Y2CTe (P6_3/mmc) / DFT-r2SCAN / bare plasma frequency ω_pl 1.39 eV / RMS Fermi velocity 4.31 ×10⁵ m/s / product of electrical resistivity ρ and carrier mean free path λ 115 ×10⁻¹⁶ Ω m² / minimum plasma frequency 1.02 eV / ħω_p (max) 1.54 eV / resistivity × MFP along the best axis 96.1 ×10⁻¹⁶ Ω m²
corundum-type diindium trioxide (R-3c), Re_In, 1/16 substitution / DFT-r2SCAN / lattice parameter along the a axis 5.517 Å / unit-cell parameter c 14.54 Å / mean dopant-site bond length (CN = 6) 2.054 Å / relative change in mean atomic volume 0.204 %
Ga3AlNAs3 (Pmm2) / DFT-HSE06 / atomic volume 19 Å^3/atom
15R-ZnS (R3m), Cu on Zn's site, site 3a at 0 0 0 / r²SCAN with HSE06 band edges (remark: further charges may be stable) / PL FWHM (300 K, electron capture, initial charge 0) 0.25 eV
BaCaZn10 (Pmmm) / DFT-r2SCAN / unscreened intraband plasma energy 5.04 eV / smallest eigenvalue of the unscreened plasma frequency tensor 3.94 eV / ħω of the lowest plasmon 11.17 eV / LSPR quality factor −ε′/ε″ (λ = 633 nm) 0.26 / opaque-surface solar absorptance α_sol 31 % / daylight transmission at 10 nm thickness 16 %
InRh4S8 (F-43m) / DFT-r2SCAN / D(E_F) 0.70 per eV per atom
Ba6Mg7H26 (Immm) / DFT-r2SCAN / elastic tensor component C11 86.5 GPa / elastic tensor component C12 14.7 GPa / elastic tensor component C13 30.2 GPa / elastic tensor component C22 79.1 GPa / elastic tensor component C23 27.5 GPa / elastic tensor component C33 50.5 GPa
ScHfZr6 (P-6m2) / MS-PBEl / D(E) averaged from about 0.4 eV below to about 0.4 eV above E_F 0.917 states/eV per atom
beta-chromic arsenate, (010) slab, top layer a half layer of Cr, then O / r²SCAN+U / surface energy σ 1.4 J/m2
FeTe2O5Br (P2_1/c) / B3LYP / atomic volume 18 Å^3/atom; vs experimental value: volume = 16.67 Å³/atom (291 K, diffraction)
ZnGa2Al3 (P-1) / DFT-r2SCAN / elastic tensor component C44 16.7 GPa / elastic tensor component C55 17.8 GPa / elastic tensor component C66 16.2 GPa / elastic tensor component C14 2.8 GPa / elastic tensor component C15 -1.5 GPa / elastic tensor component C16 -2.6 GPa
Cs3PmSb2O6 (P-3m1) / DFT-r2SCAN / enthalpy of formation -2.1 eV per atom
NaCuZrS3 (Cmcm) / r²SCAN+SOC (remark: The undoped crystal's own electrons and holes change the coefficient by 10 μV/K or more up to 10¹⁸ per cm³ at 600 K and up to 10¹⁹ at 900 K, and the second set's often at heavier doping and lower temperature too. Those values hang on the gap, and on giving electrons and holes the same relaxation time. r2SCAN usually makes a gap too narrow. HSE06 gives these bands a gap of 1.40 eV) / σ/τ (undoped, 600 K) 0.0059 ×10¹⁸ per Ω m s / σ/τ (undoped, 900 K) 0.13 ×10¹⁸ per Ω m s
AgGa5 (Cmmm) / DFT-r2SCAN / bare plasma frequency ω_pl 9.91 eV / RMS Fermi velocity 13.9 ×10⁵ m/s / product of electrical resistivity ρ and carrier mean free path λ 7.23 ×10⁻¹⁶ Ω m² / minimum plasma frequency 9.54 eV / ħω_p (max) 10.16 eV / resistivity × MFP along the best axis 6.86 ×10⁻¹⁶ Ω m²
Ca(NH2)2 (calcium diamide) (P2_1/c) / DFT-r2SCAN / phonon cutoff frequency 3489 cm^-1 / ⟨ω_ph⟩ 1037 cm^-1 / equivalent Debye temperature for the first phonon frequency moment 1990 K / largest gap in the vibrational density of states (VDOS) 1823 cm^-1 / ZPE 192.9 meV per atom / isochoric specific heat capacity (298 K) 1.38 J/(g K)
Pb2MgSnTe4 (R3m), +1% biaxial strain in the (11-20) plane / DFT-r2SCAN / lowest zone-center optical phonon frequency (negative if imaginary) 33.23 cm^-1